Crystal	Space group	Case	Functional	Result	observed
quadruple perovskite CaCu3Mn4O12	Im-3	-	DFT (PBEsol)	mean density of states in a window of roughly ±0.4 eV centred on E_F 0.191 states/eV per atom; spin polarization P close to the Fermi level -2.20 %; largest local spin magnetic moment μ_spin 2.279 Bohr magnetons	-
Hf2ZnN	R-3m	-	DFT (PBEsol)	mean density of states in a window of roughly ±0.4 eV centred on E_F 0.416 states/eV per atom	-
FeCoPd4Ni5	Cm	-	r2SCAN meta-GGA	mean density of states in a window of roughly ±0.4 eV centred on E_F 0.840 states/eV per atom; spin polarization P close to the Fermi level -66.60 %; largest local spin magnetic moment μ_spin 3.273 Bohr magnetons	-
Pd4CuAgSn2	P4/nmm	-	TM	mean density of states in a window of roughly ±0.4 eV centred on E_F 0.403 states/eV per atom	-
MnCr2GeSe6	R3	Xe_i[0], simulation box of 30 atoms	r2SCAN meta-GGA	mean density of states in a window of roughly ±0.4 eV centred on E_F 0.315 states/eV per atom; spin polarization P close to the Fermi level 58.23 %; net spin magnetization integrated over the cell 29.33 Bohr magnetons; largest local spin magnetic moment μ_spin 4.241 Bohr magnetons	-
Ca8PtIn2	P-1	-	vdW-DF-cx	mean density of states in a window of roughly ±0.4 eV centred on E_F 0.739 states/eV per atom	-
TiTaGe	P4/nmm	-	r2SCAN meta-GGA	mean density of states in a window of roughly ±0.4 eV centred on E_F 0.574 states/eV per atom; frequency of the highest optical mode at Γ in the computed cell 277.0 cm⁻¹	-
Hf3TaSe6Te2	P2/m	-	r2SCAN meta-GGA	mean density of states in a window of roughly ±0.4 eV centred on E_F 0.283 states/eV per atom	-
La2Ti4PdRh3	Amm2	-	r2SCAN meta-GGA	mean density of states in a window of roughly ±0.4 eV centred on E_F 0.860 states/eV per atom; frequency of the highest optical mode at Γ in the computed cell 303.2 cm⁻¹; ΔE_mix vs. I4/mmm LaTi2Rh2 and I4/mmm LaTi2Pd2 -10.93 meV/atom	-
E-phase TiNiSi	-	V_Si[0], simulation box of 24 atoms	DFT (PBEsol)	mean density of states in a window of roughly ±0.4 eV centred on E_F 0.694 states/eV per atom	-
L12 CrPt3	Pm-3m	-	r2SCAN meta-GGA	mean density of states in a window of roughly ±0.4 eV centred on E_F 1.075 states/eV per atom; spin polarization P close to the Fermi level 51.16 %; largest local spin magnetic moment μ_spin 3.111 Bohr magnetons	ordered moment 2.88 μB (for Cr, polarized neutron diffraction)
AgAu5In4Sb4	P-1	+1.5% biaxial strain in the (100) plane, other dimensions held	mBEEF	mean density of states in a window of roughly ±0.4 eV centred on E_F 0.385 states/eV per atom	-